Simulation summary

GGA-PBEsol run on hexagonal LiIO3, +1.6% biaxial strain in the (0001) plane finished: lowest Γ-point phonon frequency excluding acoustic modes (imaginary reported as negative) = 100.4 1/cm, lattice thermal conductivity at 300 K, averaged over x, y and z = 1.960 W/(m K), κL (⊥ c, 300 K) = 1.879 W/(m K), lattice thermal conductivity κL along c at 300 K = 2.120 W/(m K), orientation-averaged phonon thermal conductivity at 300 K for isotopically pure material = 1.963 W/(m K) [observed: unstrained LiIO3 (P63): thermal conductivity 1.27 W/(m K) (in the basal plane, 300 K), thermal conductivity 0.65 W/(m K) (along c, 298 K)]
PET-OMat-S (machine-learned potential) run on NiPtTi2Ge2 (No. 115) finished: lowest Γ-point phonon frequency excluding acoustic modes (imaginary reported as negative) = 125.3 1/cm, lattice thermal conductivity at 300 K, averaged over x, y and z = 13.03 W/(m K), κL (⊥ c, 300 K) = 14.00 W/(m K), lattice thermal conductivity κL along c at 300 K = 11.07 W/(m K), orientation-averaged phonon thermal conductivity at 300 K for isotopically pure material = 13.64 W/(m K)
optB88-vdW run on AgAuSr (No. 187) finished: lowest Γ-point phonon frequency excluding acoustic modes (imaginary reported as negative) = 54.92 1/cm
GGA-PBEsol run on TaTiPd2 (P4mm) finished: lowest Γ-point phonon frequency excluding acoustic modes (imaginary reported as negative) = 132.9 1/cm
HSE run on AuPtRhY (No. 47) finished: lowest Γ-point phonon frequency excluding acoustic modes (imaginary reported as negative) = 96.34 1/cm
HSE06+D3 run on ZnSiS3 (No. 148) finished: lowest Γ-point phonon frequency excluding acoustic modes (imaginary reported as negative) = 50.97 1/cm
optPBE-vdW run on Ga2Te2BrI (No. 8), on the lattice of Al2Te2BrI finished: lowest Γ-point phonon frequency excluding acoustic modes (imaginary reported as negative) = 30.60 1/cm
r²SCAN run on Ni4GeSi (No. 123) finished: lowest Γ-point phonon frequency excluding acoustic modes (imaginary reported as negative) = 147.6 1/cm
AM05 run on ZnBaOSe (No. 63) finished: lowest Γ-point phonon frequency excluding acoustic modes (imaginary reported as negative) = 60.88 1/cm
HSE run on BaHfSb2 (R-3m), on the lattice of BaHfAs2 finished: lowest Γ-point phonon frequency excluding acoustic modes (imaginary reported as negative) = 112.9 1/cm
PET-MAD-S 1.6 (machine-learned potential) run on Nb7Ta2 (No. 12), +1% biaxial strain in the (100) plane finished: lowest Γ-point phonon frequency excluding acoustic modes (imaginary reported as negative) = 73.54 1/cm
GGA-PBEsol run on Sn5S3Te2 (No. 12) finished: lowest Γ-point phonon frequency excluding acoustic modes (imaginary reported as negative) = -30.76 1/cm
r²SCAN run on Zn4Se3Te (P3m1) finished: lowest Γ-point phonon frequency excluding acoustic modes (imaginary reported as negative) = 38.52 1/cm, lattice thermal conductivity at 300 K, averaged over x, y and z = 11.35 W/(m K), κL (⊥ c, 300 K) = 12.15 W/(m K), lattice thermal conductivity κL along c at 300 K = 9.736 W/(m K), orientation-averaged phonon thermal conductivity at 300 K for isotopically pure material = 11.91 W/(m K)
HSEsol run on ScAgCuAl (F-43m) finished: lowest Γ-point phonon frequency excluding acoustic modes (imaginary reported as negative) = 106.7 1/cm
GGA-PBEsol run on KTe (Pbam), -2.4% biaxial strain in the (001) plane finished: lowest Γ-point phonon frequency excluding acoustic modes (imaginary reported as negative) = 10.14 1/cm
optB88-vdW run on HfSe3 (P21/m) finished: lowest Γ-point phonon frequency excluding acoustic modes (imaginary reported as negative) = 45.19 1/cm